Calculated properties

## intermetallic Zr₃Cu₄Ga₂ in C2/m, No. 12
r2SCAN results
maximum ρλ over the transport axes: 23.9 ×10⁻¹⁶ Ω m²

## intermetallic ZrTi₃Mn₄Fe₄ in P4̄m2, No. 115, (001) surface plane
r2SCAN results
surface energy per unit area: 2.63 J/m^2

## Nb4Rh in R-3m, (11-20) surface, 9.1 Å film
rev-vdW-DF2 results
remark: doubtful: it includes the strain energy of another functional's geometry
surface energy per unit area: 2.42 J/m^2

## intermetallic Ba₃Al₂Bi₄ in C2/c, No. 15
r2SCAN+rVV10 results
bulk modulus K: 32 GPa

## chalcopyrite CuBSe2 in I-42d, (110) surface, ending in Se over CuB
r2SCAN results
perpendicular relaxation of the outermost selenium atoms away from the slab's central plane: 0.38 Å

## LaIrP (lanthanum iridium phosphide) in I4₁md, No. 109
r2SCAN results
ωp: 3.2 eV
vF,rms: 0.40 ×10⁶ m/s
total density of states at EF (spin up + spin down): 0.52 per eV per atom
electron–phonon coupling constant λ: 0.81
transport EPC parameter: 0.89
phonon energy at which the cumulative transport electron-phonon coupling reaches half its total: 11 meV
experiment: electron–phonon coupling constant = 0.67 (by McMillan's formula, review quoting the group's 2014 measurements)

## Cu2MgSbS4 in I-42m
r2SCAN results
bare Drude plasma energy: 1.76 eV
minimum principal-axis bare plasma energy ħω_p,min: 1.30 eV
lowest volume plasmon energy Ep: 18.40 eV
interband absorption onset energy: 0.54 eV
solar energy absorption of an opaque layer: 74 %
fraction of daylight transmitted by a 10-nm-thick film: 57 %

## C₁₁H₁₃CuN₅O₄ in P1̄, No. 2
r2SCAN+rVV10 results
modulus of elasticity in shear: 8.9 GPa
Young's modulus: 23.3 GPa
Poisson coefficient: 0.30
ρ_calc: 1.84 g cm⁻³
incompressibility K: 18.2 GPa
universal elastic anisotropy (AU): 4.8

## Hf₂CuGe₄ (hafnium copper germanide) in Cmcm, No. 63, n-type conduction
r2SCAN + SOC results
remark: The undoped crystal's own electrons and holes change the coefficient by 10 μV/K or more up to 10²⁰ per cm³ at 300 K, up to 10²¹ at 600 K and up to 10²¹ at 900 K, and the second set's often at heavier doping and lower temperature too. Those values, of which some even have their sign reversed, hang on the overlap, and on giving electrons and holes the same relaxation time
S (300 K, doping 1e+20 cm⁻³): 6 uV/K
S (300 K, doping 1e+21 cm⁻³): 7 uV/K

## Bi₂Ge₃O₉ in P6₃/m, No. 176, Sn substitutional on Bi (Sn(Bi)), growth conditions most conducive to defect formation
r2SCAN with HSE06 band edges results
E_form (EF at midgap): 1.72 eV

## IrO₂(NO₂)(NO₃) in P312, No. 149
r2SCAN+rVV10 results
remark: the magnetic order is undecided
net spin moment: 0.05 μ_B/atom

## MnFe6Ni in Pmm2
PBEsol results
mean atomic volume: 10.9 Å³/atom

## cadmium monoxide in I4/mcm, No. 140
r2SCAN results
square root of the c-axis mean-square displacement (MSD) of Cd at 298 K: 0.083 Å
rms displacement of Cd perpendicular to c at 298 K: 0.103 Å
square root of the c-axis mean-square displacement (MSD) of O at 298 K: 0.094 Å
rms displacement of O perpendicular to c at 298 K: 0.102 Å

## hexagonal MgB₂(101̄0) grown on hexagonal InN(0001)A
r2SCAN+rVV10 results
remark: this method failed a lab check: work of separation
work of separation per unit area: 2.82 J/m^2

## beryllium polonide in F4̄3m, No. 216
HSE06+D3 results
E_f: -0.10 eV atom⁻¹

## ordered TaTe₀.₇₅S₁.₂₅ in Pm, No. 6
r2SCAN+D3(BJ) results
remark: doubtful: it includes the strain energy of another functional's geometry
E_f: -0.93 eV atom⁻¹